Calculated properties

At the rMS-RPBEl level, LiAgCu (P3m1) (on the lattice of PdAgCu) shows a computed band gap of 0.00 eV.
According to LC-ωPBE, tetragonal ordered KNa0.5Li0.5Te (P-4m2, No. 115) has a computed band gap of 7.73 eV.
In experiments on In0.5Ga0.5N (alloy, wurtzite, P63mc), the band gap is 1.75 eV (film, 295 K, optical absorption). According to SCAN0, InGaN2 (P-4m2) has a computed band gap of 2.23 eV.
According to CAM-B3LYP, monoclinic Bi1 La1 Rb2 S3 Te1 (Pm, No. 6) has a computed band gap of 5.06 eV.